DFT results

Sc6SnTe4S in C2/m; PET-MAD-S 1.6 (machine-learned potential) (remark: without LO-TO splitting); highest phonon wavenumber at q = 0 (without LO–TO splitting): 292 cm⁻¹
HgPd5As in P4/mmm, Hg_Pd^0 (11-fold site), relative to the pure elements, supercell of 28 atoms; DFT (r2SCAN); E_f: 0.82 eV
TaMoN(001) [P4/nmm]/CdZnTe2(001) [P-4m2] [zincblende (100)]; r2SCAN+rVV10 (remark: this method failed a lab check: work of separation); ideal work of separation: 0.97 J/m2
SnFe4Zr in F-43m; DFT (r2SCAN); n(Sn 5p) per atom summed over filled states: 3.3; occupied Sn 5p band center relative to the Fermi level: -3.47 eV
Ba2SrAu3O6 in C2/m; r2SCAN+D3(BJ)-ATM; mean atomic volume: 21.8 Å^3/atom
U2RhC2 in I4/mmm; DFT (r2SCAN); C11: 233 GPa; C12: 151 GPa; C13: 91.1 GPa; C33: 360 GPa; C44: 34.4 GPa; C66: 78.9 GPa
SrTiB2O6 in R-3; DFT (r2SCAN) (remark: without LO-TO splitting); highest phonon wavenumber at q = 0 (without LO–TO splitting): 1230 cm⁻¹
CuSr2O2Br in R-3m; DFT (r2SCAN); mean atomic volume: 22.3 Å^3/atom [measured: volume 22.21 Å³/atom (diffraction)]
ordered In0.4Al0.6As0.2Sb0.8 in R3m; DFT (PBEsol); lowest optical phonon frequency at Γ (imaginary shown as negative): 27.66 cm⁻¹
Ba2ZrS4(001) [I4/mmm] on top of Ag2SiO3(001) [P212121]; r2SCAN+rVV10 with HSE06 band edges; valence band discontinuity ΔEv (positive if higher in Ba2ZrS4): 0.272 eV; conduction band discontinuity ΔEc (positive if higher in Ba2ZrS4): -0.386 eV
WTiO4 in C2/m; PBEsol+DMFT; computed Eg: 0.00 eV
SnVS2Se2 in Pm, biaxial ε∥ = +3%, (100) plane; DFT-LDA; net spin moment: 0.08 Bohr magnetons per atom
Hg2SiTe4 (101) in I-42m, 5.6 Å thick film; DFT (PBEsol); surface energy σ: 0.16 J/m2
AlBP2 in Pmn21; DFT (r2SCAN); lowest optical phonon frequency at Γ (imaginary shown as negative): 110.7 cm⁻¹; κl,avg (300 K): 68.73 W/(m·K); orientation-averaged phonon thermal conductivity at 300 K for isotopically pure material: 69.65 W/(m·K)
amorphous Si40As24Se36; r2SCAN+rVV10 (remark: a learned potential made the glass); ρ: 3.570 g/cc; Young's modulus: 33.354 GPa; mean coordination number (MCN): 3.033; mean bond length: 2.356 Å; ΔEf: -0.155 eV per atom
delafossite CuLaO2 (02-21), top layer half a plane of La, then O, from the bulk band edges; hybrid DFT (HSE06); surface electron affinity (EA): 0.35 eV
Co2MgS4 in Fd-3m; DFT (r2SCAN); bulk elastic modulus: 107 GPa
La3BO3S3 in P-1; DFT (r2SCAN); conduction-band density-of-states effective mass: 1.3 m0; CB effective density of states at 300 K: 3.6e+19 cm⁻³; energy difference between the first and second conduction bands: 0.50 eV; effective mass of holes: 1.3 m0; m*_DOS,h: 1.4 m0; valence band effective density of states Nv at 300 K: 4e+19 cm⁻³
Co2TeO3F2 in Pnma; r2SCAN+U and HSE06; static εr: 8.5
NbY3O7 in C2221, n-type carriers; HSE06 + SOC; Seebeck coefficient α for a doping density of 1e+18/cm³ at 600 K: -685 uV/K; Seebeck coefficient α for a doping density of 1e+19/cm³ at 600 K: -487 uV/K; Seebeck coefficient α for a doping density of 1e+20/cm³ at 600 K: -294 uV/K; Seebeck coefficient α for a doping density of 1e+21/cm³ at 600 K: -125 uV/K
Cu2CdSiSe2S2 in Fmm2; DFT (r2SCAN); n (E ∥ a): 2.697; nb: 2.783; n (E ∥ c): 2.753
Mo6Mg4Ag3O24 in P-1; DFT (r2SCAN); n(Ag 4d) per atom summed over filled states: 9.6; occupied Ag 4d band center relative to the Fermi level: -2.33 eV; n(Mo 4d) per atom summed over filled states: 3.4; occupied Mo 4d band center relative to the Fermi level: -4.94 eV; n(O 2p) per atom summed over filled states: 4.9; occupied O 2p band center relative to the Fermi level: -3.32 eV
Al3Ta3Ti2 in Pmmm; DFT (r2SCAN); ⟨q_Bader⟩(Ti): 1.03 e; ⟨q_Bader⟩(Ta): -0.48 e; ⟨q_Bader⟩(Al): -0.21 e
ordered CdS0.75Se0.125Te0.125 in R3m; HSEsol; computed Eg: 0.40 eV
Mg2Ge2As3P in C2; DFT (r2SCAN); mean polar LO phonon energy: 40 meV
GaFrH3 in C2/m; DFT (r2SCAN); CBM effective mass: 0.41 m0
Y4GeBiTe2 in P2/m; r2SCAN+rVV10; optical absorption per unit volume of a small spherical particle in water between 400 and 700 nm: 13 μm²/μm³; optical absorption per unit volume of a small spherical particle in water between 700 and 1350 nm: 4.0 μm²/μm³
GaVO2 in R-3m; MACE-MPA-0 (machine-learned potential) (remark: doubtful: it relaxed to a cell whose proportions differ from the given one's by over 8%); lowest optical phonon frequency at Γ (imaginary shown as negative): 41.83 cm⁻¹
GaNaPH in P3m1; r2SCAN + SOC; split-off energy Δso: 0.085 eV; valence-band spin splitting: 0.00 meV; CB spin splitting: 3 meV
ordered Ba0.5Sr0.5TiO3 in I4mm; DFT (r2SCAN); formation energy E_f of the most favorable swap defect between two different elements: -0.14 eV
Ti2NH in P3m1; PBEsol+DMFT at 600 K with a fixed double counting, paramagnetic; charge gap of the paramagnetic DMFT solution: 0.0 eV; effective mass enhancement from dynamical mean-field theory: 1.17; γ_DMFT per f.u.: 3.0 mJ/(mol K²); largest instantaneous local magnetic moment along one axis from DMFT: 1.55 Bohr magnetons; largest long-time local moment (z component, paramagnetic DMFT): 0.07 Bohr magnetons
ordered InAs0.75P0.25 in P-43m; r2SCAN+rVV10; average frequency weighted by the In partial VDOS: 121 cm⁻¹; average frequency weighted by the As partial VDOS: 175 cm⁻¹; average frequency weighted by the P partial VDOS: 282 cm⁻¹